{"compound": "calcite-type iron borate", "method": "r2SCAN meta-GGA", "average volume per atom [Å³ per atom]": 8.9, "lab value": "volume = 8.95 Å³/atom (diffraction)"}